Calculations on calcite-type VBO3 with HSE06 yield a maximum absolute site-projected moment within V spheres of 1.60 μB.
Calculations on Cu3(TeO3)Cl3 (space group P-1) with HSE06 yield a maximum absolute site-projected moment within Cu spheres of 0.73 μB.
With HSE06, we obtain for KLiCoCl4 (space group P2_1/m) a maximum absolute site-projected moment within Co spheres of 2.59 μB.
With HSE06, we obtain for NbWSe4 (space group P-6m2) a maximum absolute site-projected moment within Nb spheres of 0.55 μB.
With HSE06, we obtain for FeNpO4 (space group P2_1/c) a maximum absolute site-projected moment within Fe spheres of 3.48 μB and a maximum absolute site-projected moment within Np spheres of 1.07 μB.
With HSE06, we obtain for Li2CoRh2O6 (space group C2/m) a maximum absolute site-projected moment within Rh spheres of 0.31 μB and a maximum absolute site-projected moment within O spheres of 0.11 μB.
Calculations on CaLaMo2O6 (space group Pm) with HSE06 yield a maximum absolute site-projected moment within Mo spheres of 1.58 μB.
With HSE06, we obtain for CaMgVF6 (space group P-31c) a maximum absolute site-projected moment within V spheres of 2.28 μB.
With HSE06, we obtain for Fe3O2(BO3) (space group P2/m) a maximum absolute site-projected moment within Fe spheres of 4.06 μB. As measured, Fe3O2(BO3) (low-temperature charge-ordered ludwigite, doubled c, Pnma) has an ordered moment of 2.74 μB (for Fe, 10 K, neutron powder diffraction).
Calculations on MnP2O8 (space group C2/c) with HSE06 yield a maximum absolute site-projected moment within Mn spheres of 2.56 μB.
Calculations on AgCuInF6 (space group C2/c) with HSE06 yield a maximum absolute site-projected moment within Cu spheres of 0.83 μB.
Calculations on In3CrCl6 (space group R-3c) with HSE06 yield a maximum absolute site-projected moment within Cr spheres of 2.79 μB.
With HSE06, we obtain for CuCo(SO4)2 (space group P2_1/c) a maximum absolute site-projected moment within Co spheres of 2.63 μB and a maximum absolute site-projected moment within Cu spheres of 0.79 μB.
Calculations on Cs2NbBr6 (space group Fm-3m) with HSE06 yield a maximum absolute site-projected moment within Nb spheres of 0.70 μB.
With HSE06, we obtain for AlNb4Te4Se4 (space group F-43m) a maximum absolute site-projected moment within Nb spheres of 0.42 μB.
Calculations on NiCl6F2 (space group C2/m) with HSE06 yield a maximum absolute site-projected moment within Ni spheres of 1.58 μB and a maximum absolute site-projected moment within Cl spheres of 0.21 μB.